DFT results

Formula	Space group	System	Functional	Remark	Result	expt.
CaYNi2Al4	Amm2	-	DFT (r2SCAN)	-	G-modulus 54.0 GPa; elastic modulus (E) 133 GPa; transverse contraction ratio 0.23; theoretical density 4.07 g/cm^3; bulk modulus of elasticity 78.7 GPa; universal elastic anisotropy (AU) 0.53	-
La3CoAlS7	P63	-	r²SCAN shifted to the HSE06 gap	-	long-wavelength refractive index 2.36; electronic part of the relative permittivity (εel) 5.57; real part of the complex refractive index at 589 nm 2.46; long-wavelength birefringence 0.003; birefringence value (Δn) at λ = 589 nm 0.008; energy at which direct absorption first reaches 1 per micrometre 2.63 eV	-
HgPb2Br4	C2/m	(001) surface, 14.4 Å film	HSE12s	-	surface EA 4.17 eV	-
MgCrO4	Cmcm	holes	HSE06 + spin-orbit coupling	-	thermopower at 600 K for a doping level of 1e+18 cm⁻³ 735 uV/K; thermopower at 600 K for a doping level of 1e+19 cm⁻³ 536 uV/K; thermopower at 600 K for a doping level of 1e+20 cm⁻³ 341 uV/K; thermopower at 600 K for a doping level of 1e+21 cm⁻³ 168 uV/K	-
C7H12Cl3CuNO	P-1	-	r²SCAN+rVV10	-	m*_DOS (electrons) 14 m₀; effective density of states in the conduction band at 300 K 1.3e+21 cm^-3; energy separation to the next conduction band of the same spin 0.00 eV; valence-band hole effective mass 7.8 m₀; density of states effective mass of holes 8.3 m₀; VB effective density of states at 300 K 6e+20 cm^-3	-
Bi2Se3	R-3m	-	SCAN	doubtful: it includes the strain energy of another functional's geometry	formation energy per atom 0.12 eV atom⁻¹	formation enthalpy -33.9 kcal/mol (298 K, vapour pressure)
Ag2GeTeS2	Imm2	(100) surface, ending in Ag2GeTeS2 over Ag2GeTeS2, from the bulk band edges	r²SCAN+rVV10	-	surface ionization potential (IP) 5.26 eV	-
Ta7Mo	I4/mmm	+1% biaxial strain in the (001) plane	DFT (r2SCAN)	doubtful	strain-induced change in total energy 2.213 meV atom⁻¹	-
ZnO	-	Si_{i} diffusion, wurtzite, q=+4	hybrid DFT (HSE06)	this method missed its lab check	energy barrier for diffusion within the (0 0 1) plane 2.38 eV	-
Ruddlesden-Popper Ba3Zr2S7	I4/mmm	conduction electrons	HSE06 + spin-orbit coupling	-	(S²σ/τ)_max at T = 300 K 6.3 ×10¹⁰ W/(m K² s); (S²σ/τ)_max at T = 600 K 16 ×10¹⁰ W/(m K² s); (S²σ/τ)_max at T = 900 K 24 ×10¹⁰ W/(m K² s)	-
Zn2NiTeO6	C2/c	-	r²SCAN+U and HSE06	-	electronic part of the relative permittivity (εel) 4.06; lattice contribution to the static dielectric constant 8.36; n 2.02; birefringence 0.074; optical reflectivity at photon energies below Eg 0.113; clamped-ion polarisability 13.1 Å³ per formula unit	-
geikielite (MgTiO3)	R-3	-	r²SCAN+U	-	compression modulus 179 GPa	bulk modulus 161 GPa (single crystal, high-pressure single-crystal X-ray diffraction)
BaMgAg2Zn	Imm2	-	DFT (r2SCAN)	-	maximum ρλ over the transport axes 19.5 ×10⁻¹⁶ Ω m²	-
Rh2SbO6	P42/mnm	-	DFT (r2SCAN)	-	DOS(EF) (with SOC) 0.22 per eV per atom	-
Fe3CoPd2Ni6	P4mm	-	DFT (r2SCAN)	-	volume 11.7 Å³ per atom	-
ordered Mg0.4Cd0.6S0.6Te0.4	R3m	-	PET-OMat-S+D3(BJ) (machine-learned potential)	-	formation energy per atom -0.76 eV atom⁻¹	-
ScMnNi	Imma	-	DFT (r2SCAN)	not an altermagnet	current spin polarization P (maximized over direction) 0.00 %; max. AM spin splitting 0.00 eV; average AM spin splitting 0.000 eV	-
SrPtPoO6	P312	-	DFT (r2SCAN)	-	main component Vzz of the EFG tensor at Sr -5.38 ×10²¹ V/m²; EFG asymmetry parameter η at the Sr site 0.00; magnitude of CQ(Sr) 39.7 MHz; highest Sr NQR frequency 6.61 MHz; main component Vzz of the EFG tensor at Po 20.6 ×10²¹ V/m²; EFG asymmetry parameter η at the Po site 0.00	-
Ge0.21As0.28Te0.21S0.3 glass	-	-	r²SCAN with HSE06's shift	a learned potential made the glass	RI at 1550 nm 3.108	-
cubic perovskite BaMoO3	-	cerium substituting for barium, 25% Ce doping	PBEsol+U	-	max. atomic spin moment ms 0.957 Bohr magnetons	-
C12H17NO3	P-1	-	r²SCAN+rVV10	-	n(N 2p) per atom summed over filled states 4.1; nitrogen 2p band centre (filled states only, valence band top at zero) -4.80 eV	-
Ni7GaAs2	I4/mmm	-	DFT (r2SCAN)	-	ħω_p (intraband, unscreened) 4.18 eV; unscreened plasma energy (minimum over polarisation directions) 3.98 eV; lowest volume plasmon energy Ep 18.90 eV; −Re(ε)/Im(ε) at a wavelength of 633 nm 0.48; solar-weighted absorptance of an optically thick sample 36 %; daylight transmission at 10 nm thickness 27 %	-
HfS3	P21/m	bromine substituting for sulfur, 2e site, x = 0.74, y = 0.25, z = 0.45, in the growth limit that most favours the defect	r²SCAN+rVV10 with HSE06 band edges	further charges may be stable	defect formation enthalpy with the Fermi energy at midgap 1.34 eV	-
BaPt(SO4)2	C2/m	-	DFT (r2SCAN)	-	compression modulus 32 GPa	-
F-43m InP(110) on F-43m AlAs(110)	-	-	hybrid DFT (HSE06)	this method missed its lab check	conduction band offset (InP relative to AlAs) -0.41 eV	-
LaSe2	P4/nmm	-	r²SCAN+rVV10	-	main component Vzz of the EFG tensor at La -1.65 ×10²¹ V/m²; EFG asymmetry parameter η at the La site 0.00; magnitude of CQ(La) 8.23 MHz; highest La NQR frequency 1.76 MHz	-
KBi2CuS4	Cmc21	-	DFT (r2SCAN)	-	compression modulus 30 GPa	-
Sr3Fe2GeO9	P-3m1	-	DFT (r2SCAN)	-	site-averaged Fe spin moment (incl. induced contributions) 3.98 Bohr magnetons	-
Ge5Si3	Cm	+1% biaxial strain in the (010) plane	PET-OMat-S (machine-learned potential)	-	volume 22.7 Å³ per atom	-
ordered AmZr0.5Ti0.5O3	I4/m	-	r²SCAN+U	-	saturation magnetization 1.27 T; spin polarisation at the Fermi level 100 %	-
SrIrPdAl5	Imm2	-	DFT (r2SCAN)	metallic, and in good metals electrons carry most of the heat	Pugh ratio (K/G) 1.78; longitudinal wave speed cL 4.94 km s⁻¹; transverse sound velocity 2.80 km s⁻¹; Debye velocity 3.12 km s⁻¹; Debye temp. 348 K; minimum lattice thermal conductivity 0.83 W/mK	-
Cd3HgS3Se	P3m1	-	DFT (PBEsol)	-	CBM effective mass 0.05 m₀	-